Calculated properties

Calculations on tetragonal Mn3 Os1 (space group I4/mmm, No. 139) with DFT (PBE) yield a density of 11.99 g cm⁻³, a formation energy ΔE_cp relative to the most competing phases of 32 meV atom⁻¹, a cohesive energy E_c of 5.01 eV atom⁻¹ and a density of states at the Fermi level of 1.12 per eV per atom.
With PBE0, we obtain for orthorhombic sodium tetrafluoroaluminate (space group Cmcm, No. 63) a volume per atom of 12.0 Å^3/atom. Experimentally, it has a volume of 11.86 Å³/atom (293 K, diffraction).
Calculations on trigonal C1 Mo2 N2 Nb1 (space group P3m1, No. 156) with PET-OMat-S (machine-learned potential) yield a bulk modulus B_0 of 330 GPa.
With DFT (r2SCAN), we obtain for orthorhombic B4 Ti1 V1 (space group Immm, No. 71) a computed E_gap of 0.00 eV.
With DFT-LDA, we obtain for rhombohedral C5 Ti4 W1 (space group R-3m, No. 166) a density of states within about 0.2 eV of the Fermi energy of 0.249 states/eV per atom.
With LAK, we obtain for L12 TiAl3 (space group Pm-3m) (remark: doubtful: the cell and its end members may not have kept one structure) a ΔE_mix vs. Fm-3m Al and Fm-3m Ti of -430.9 meV atom⁻¹.
With r2SCAN+rVV10, we obtain for the (0001) surface of NaSnF3 (space group R-3) a surface ionization potential (semilocal DFT) of 5.47 eV and a surface semilocal EA of 2.49 eV.
With DFT (PBE), we obtain for clausthalite (lead selenide) (+1.5% biaxial strain in the (001) plane) a hole effective mass m_h* harmonically averaged over directions of 0.125 m_0, a total energy per atom referenced to zero strain of 5.015 meV atom⁻¹ and an average in-plane stress (σ_xx + σ_yy)/2 (tensile > 0) of 1.706 GPa. In the lab, unstrained PbSe (Fm-3m) shows a hole mass of 0.34 m_e (300 K).